1. RbCuF3 (space group P4/mbm): r2SCAN hole effective mass m_h* in the (001) plane 4.8 m0, hole effective mass along the c axis 4.7 m0
2. SrPb2Te3 (space group P-3m1): rev-vdW-DF2 lowest zone-center optical phonon frequency (negative if imaginary) 42.10 cm-1
3. triclinic Al17 Gd12 N3 O45 Si3 (space group #1), site: Gd1: an estimate of Ce³⁺'s light (PBEsol ΔSCF and a learned potential's force constants, scaled to measurement) estimated E_em (Ce³⁺, 5d→4f) 1.64 eV
4. C20H12CuN2O4 (space group C2/c): r²SCAN+rVV10 shifted to the HSE06 gap long-wavelength index of refraction 1.84, clamped-ion dielectric permittivity ε(∞) 3.39, optical constant n at 589 nm 1.90, long-wavelength birefringence 0.358, birefringence value (Δn) at λ = 589 nm 0.415, constringence 20
5. tetragonal Al2 Au2 Na1 (space group #129), (100) surface: r2SCAN (remark: perhaps lowered by a distortion) surface energy γ 0.80 J m-2
6. cubic Cr1 Rb3 Te4 (space group #217), under biaxial strain of -0.5% in the (001) plane: r2SCAN volume per atom 41.5 Å3/atom
7. trigonal Bi1 In1 Mo1 O6 (space group #163): r2SCAN (remark: has imaginary modes) lowest phonon frequency ω_min (imaginary shown as negative) -125 cm-1, ω_max 742 cm-1
8. triclinic C30H20Cu4N2O16 (space group #2): r²SCAN+rVV10 average net Bader charge per N atom -1.31 e, average net Bader charge per H atom 0.15 e, average net Bader charge per Cu atom 1.26 e, average net Bader charge per C atom 0.47 e, average net Bader charge per O atom -1.23 e
9. trigonal Mn8 Nb1 Ni3 (space group #156): vdW-DF-C09 density of states within about 0.4 eV of the Fermi energy 1.391 states/eV per atom, max. atomic spin moment m_s 0.009 μ_B
10. HfRh2P2 (space group P-3m1): r2SCAN B_0 192 GPa
11. tetragonal Lu5 O1 Si3 (space group #140): r2SCAN per-atom electron population of the occupied Lu(5d) states 2.0, occupied Lu 5d band center relative to the Fermi level -3.11 eV, per-atom electron population of the occupied Lu(4f) states 14, occupied Lu 4f band center relative to the Fermi level -5.13 eV, per-atom electron population of the occupied Si(3p) states 3.1, occupied Si 3p band center relative to the Fermi level -2.60 eV
12. Y8Se (space group P-62m): r2SCAN shear modulus 25.7 GPa, Young's modulus 64.7 GPa, Poisson's ratio ν 0.26, ρ 4.71 g/cm^3, bulk modulus B 44.7 GPa, universal elastic anisotropy index 0.40